First-principles data

Co2SiP4O14 (C2/c, #15)
functional: r2SCAN+U
V/N: 11.9 A^3/atom
lab value: volume = 11.89 Å³/atom (293 K, diffraction)